crystal, symmetry, functional, remark, result, observed
ZnMnGeO4, Pnma, r2SCAN+U, -, dE_g/dP -22.1 meV/GPa; calculated dE_g/d ln V 2.78 eV; calculated dE_g^dir/d ln V 1.81 eV; logarithmic derivative of the magnetic moment with respect to volume 0.07; modulus of hydrostatic compression 126 GPa, -
BaIn2TiF8, P2/m, r2SCAN+U, -, dE_g/dP -131 meV/GPa; calculated dE_g/d ln V 3.68 eV; calculated dE_g^dir/d ln V 2.95 eV; modulus of hydrostatic compression 28.0 GPa, -
RbAlF4, P4/mmm, r²SCAN, -, dE_g/dP 88.3 meV/GPa; calculated dE_g/d ln V -5.52 eV; calculated dE_g^dir/d ln V -5.65 eV; modulus of hydrostatic compression 62.6 GPa, -
Na3ReO5, P3121, r²SCAN, -, dE_g/dP 14.3 meV/GPa; calculated dE_g/d ln V -0.72 eV; calculated dE_g^dir/d ln V -0.76 eV; modulus of hydrostatic compression 50.3 GPa, -
PtInF6, P-1, r²SCAN, -, dE_g/dP 27.4 meV/GPa; calculated dE_g/d ln V -0.83 eV; calculated dE_g^dir/d ln V -0.83 eV; logarithmic derivative of the magnetic moment with respect to volume -0.09; modulus of hydrostatic compression 30.4 GPa, -
Mg3Mn3O4(BO3)2, P1, r2SCAN+U, -, dE_g/dP -4.4 meV/GPa; calculated dE_g/d ln V 0.70 eV; calculated dE_g^dir/d ln V 0.65 eV; logarithmic derivative of the magnetic moment with respect to volume 0.20; modulus of hydrostatic compression 158 GPa, -
C10H8ClMnN3O2, P-1, r2SCAN+rVV10, -, dE_g/dP -113 meV/GPa; calculated dE_g/d ln V 1.26 eV; calculated dE_g^dir/d ln V 1.05 eV; logarithmic derivative of the magnetic moment with respect to volume 0.00; modulus of hydrostatic compression 11.1 GPa, -
NaLiSe, Pnma, r²SCAN, -, dE_g/dP 133 meV/GPa; calculated dE_g/d ln V -4.42 eV; calculated dE_g^dir/d ln V -4.42 eV; modulus of hydrostatic compression 33.2 GPa, -
HTeO3, Pna21, r2SCAN+rVV10, -, dE_g/dP 16.6 meV/GPa; calculated dE_g/d ln V -0.81 eV; calculated dE_g^dir/d ln V -0.88 eV; modulus of hydrostatic compression 48.5 GPa, -
Cu3(PO4)2, P-1, r²SCAN, -, dE_g/dP -43.1 meV/GPa; calculated dE_g/d ln V 2.61 eV; calculated dE_g^dir/d ln V 2.05 eV; logarithmic derivative of the magnetic moment with respect to volume 0.24; modulus of hydrostatic compression 60.6 GPa, -
TmAgTe2, P-421m, r2SCAN+rVV10, 4f levels left out, dE_g/dP -22.2 meV/GPa; calculated dE_g/d ln V 1.12 eV; calculated dE_g^dir/d ln V 0.75 eV; modulus of hydrostatic compression 50.5 GPa, -
CaMoO3, P21/c, r2SCAN+U, -, dE_g/dP -1.3 meV/GPa; calculated dE_g/d ln V 0.23 eV; calculated dE_g^dir/d ln V 0.39 eV; logarithmic derivative of the magnetic moment with respect to volume 0.37; modulus of hydrostatic compression 179 GPa, -
PtC4O2N2H10Cl2, P-1, r2SCAN+rVV10, -, dE_g/dP -131 meV/GPa; calculated dE_g/d ln V 1.87 eV; calculated dE_g^dir/d ln V 1.83 eV; modulus of hydrostatic compression 14.2 GPa, -
Hf2Se3S3, Pm, r2SCAN+rVV10, -, dE_g/dP -131 meV/GPa; calculated dE_g/d ln V 4.53 eV; calculated dE_g^dir/d ln V 1.31 eV; modulus of hydrostatic compression 34.5 GPa, -
SrAl2(P2O7)2, P-1, r²SCAN, -, dE_g/dP 74.5 meV/GPa; calculated dE_g/d ln V -6.54 eV; calculated dE_g^dir/d ln V -7.33 eV; modulus of hydrostatic compression 87.8 GPa, -
Ba2Y2Mn4O11, Cmmm, r2SCAN+U, -, dE_g/dP -7.5 meV/GPa; calculated dE_g/d ln V 1.12 eV; calculated dE_g^dir/d ln V 0.90 eV; logarithmic derivative of the magnetic moment with respect to volume 0.21; modulus of hydrostatic compression 148 GPa, -
BaSr3Si2, Pmc21, r²SCAN, -, dE_g/dP -43.9 meV/GPa; calculated dE_g/d ln V 1.30 eV; calculated dE_g^dir/d ln V 1.30 eV; modulus of hydrostatic compression 29.6 GPa, -
InTa7O19, P-6c2, r²SCAN, -, dE_g/dP 26.7 meV/GPa; calculated dE_g/d ln V -5.50 eV; calculated dE_g^dir/d ln V -5.50 eV; modulus of hydrostatic compression 206 GPa, -
NaAuSe2, P21/c, r²SCAN, -, dE_g/dP -6.7 meV/GPa; calculated dE_g/d ln V 0.19 eV; calculated dE_g^dir/d ln V 0.83 eV; modulus of hydrostatic compression 28.3 GPa, -
SrPbTe2, P4/mmm, r2SCAN+rVV10, -, dE_g/dP -33.1 meV/GPa; calculated dE_g/d ln V 1.34 eV; calculated dE_g^dir/d ln V 1.34 eV; modulus of hydrostatic compression 40.5 GPa, -
Sr2MgF6, P21/c, r²SCAN, -, dE_g/dP 148 meV/GPa; calculated dE_g/d ln V -5.98 eV; calculated dE_g^dir/d ln V -6.17 eV; modulus of hydrostatic compression 40.3 GPa, -
Pr5C2Cl9, P-1, r²SCAN, 4f levels left out, dE_g/dP -52.4 meV/GPa; calculated dE_g/d ln V 1.89 eV; calculated dE_g^dir/d ln V 1.87 eV; modulus of hydrostatic compression 36.1 GPa, -
SrAg2SnSeS3, P1, r2SCAN+rVV10, -, dE_g/dP -37.1 meV/GPa; calculated dE_g/d ln V 1.54 eV; calculated dE_g^dir/d ln V 1.26 eV; modulus of hydrostatic compression 41.5 GPa, -
AgCrSe2, R-3m, r²SCAN, -, dE_g/dP -26.0 meV/GPa; calculated dE_g/d ln V 1.48 eV; calculated dE_g^dir/d ln V 3.76 eV; logarithmic derivative of the magnetic moment with respect to volume 0.53; modulus of hydrostatic compression 56.8 GPa, "AgCrSe2 (R3m): bulk modulus = 57.8 GPa (roughly, at room temperature, from ultrasonic speeds of sound)"